Rb8Ge3S8 (Cm) by r2SCAN+rVV10 → cell volume per atom 31.6 A^3/atom
half-Heusler ScNiSb (F-43m) by DFT-PBEsol → min. optical phonon freq. at Γ (imag. as negative) 204.7 cm-1, lattice thermal conductivity (κxx + κyy + κzz)/3 at 300 K 15.29 W/mK, Tr(κL)/3 at 300 K with zero isotopic mass variance 15.77 W/mK [measured: thermal conductivity = 8.1 W/(m K) (295 K, measured total)]
NaNCO (R3m) by SCAN → cell volume per atom 13.5 A^3/atom [measured: volume = 13.93 Å³/atom (diffraction)]
Au-Zn compound AuZn2 (Cmcm) by r2SCAN, from the Fermi surface → ⟨ħω_p⟩ 8.33 eV
magnesium metasilicate (MgSiO3) (R32) by HSE06@PBE → computed lowest direct bandgap 7.289 eV [measured: MgSiO3 (enstatite, Pbca): band gap = 8.8 eV (300 K, normal-incidence specular reflectance)]
Ga (Cmce), at 10 GPa by DFT-PBEsol (remark: doubtful) → b 7.333 Å [measured: Ga (Cmce): a = 4.511, b = 7.645, c = 4.517 Å (diffraction, on the paper's own axes)]
Tc-Os compound Tc3Os (P6_3/mmc) by DFT-r2SCAN → D_calc 14.21 g/cm^3, energy relative to the most stable decomposition products -22 meV/atom, cohesive energy 6.79 eV per atom, density of states at the Fermi level 0.85 per eV per atom
LaSbTe (P4/nmm) by DFT-r2SCAN → D_calc 6.80 g/cm^3, energy relative to the most stable decomposition products 8 meV/atom, cohesive energy 4.39 eV per atom, density of states at the Fermi level 0.22 per eV per atom
MoBeB (Cmcm) by DFT-r2SCAN → computed energy band gap 0.00 eV
molybdenum aluminum nitride MoAlN2 (P3m1) by PET-OMat-S (machine-learned potential) → B0 210 GPa
CaHg2 (P6/mmm) by PET-MAD-S 1.6 (machine-learned potential) → cell volume per atom 25.4 A^3/atom
iron diarsenide (FeAs2) (I4/mcm), no spin by DFT-r2SCAN → cell volume per atom 14.3 A^3/atom [measured: FeAs2 (Pnnm): volume = 15.24 Å³/atom (diffraction)]
GdIr2 (Fd-3m) by DFT-r2SCAN → cell volume per atom 18.0 A^3/atom [measured: volume = 17.93 Å³/atom (diffraction)]
tin silicide SnSi5 (I-4m2), +1.5% biaxial strain in the (001) plane by LAK → cell volume per atom 23.2 A^3/atom
Br/Si3/H at 1.5% tensile strain and an electron density of 1.6×10¹³ cm⁻² by VASP (PBE, rigid bands) → electric-field-induced band gap shift 36 meV, capacitive effective thickness 1.47 nm
MnPoBr6 (R-3) by r2SCAN+U+rVV10 → cell volume per atom 33.8 A^3/atom
SmLu2Pd2 (R3) by DFT-r2SCAN → D_calc 10.00 g/cm^3, energy relative to the most stable decomposition products 18 meV/atom, density of states at the Fermi level 0.83 per eV per atom
potassium palladium sulfide K2PdS2 (Immm) by HSEsol → net magnetization 0.00 μB per atom
hafnium titanium sulfide HfTiS4 (P-3m1) by r2SCAN+D4 with independent particles and HSE06's gap → polarization anisotropy of the absorption onset 0.26 eV
D022 TaNi3 by DFT-PBEsol → D_calc 12.46 g/cm^3, mean nearest-neighbour (NN) spacing 2.536 Å, a 3.586 Å, c-axis lattice parameter 7.402 Å, ⟨dNN⟩ (Ni site, 12-fold coordination) 2.563 Å [measured: a = 3.627, c = 7.455 Å (D022)]
rhodium(IV) oxide (RhO2) (P4_2/mnm) by DFT-PBEsol → density of states N(E) averaged over approximately EF ± 0.2 eV 0.594 states/eV per atom, polarization-averaged intraband plasma energy 3.742 eV, intraband plasma frequency ωp (E ∥ ab) 3.900 eV, unscreened plasma frequency along c 3.404 eV, (ρλ)_avg over directions 11.04 10⁻¹⁶ Ω m², resistivity–mean free path product in the basal plane 10.69 10⁻¹⁶ Ω m²
cesium iron sulfide Cs4FeS5 (P-1) by r2SCAN+rVV10 → computed energy band gap 0.66 eV
sodium silver oxide NaAg3O2 (Ibam) by DFT-HSE06 → cell volume per atom 16.3 A^3/atom [measured: volume = 16.00 Å³/atom (diffraction)]
radium nickel manganese oxide RaNiMn2O6 (Cm) by DFT-r2SCAN → D_calc 5.94 g/cm^3, energy relative to the most stable decomposition products 13 meV/atom, cohesive energy 5.11 eV per atom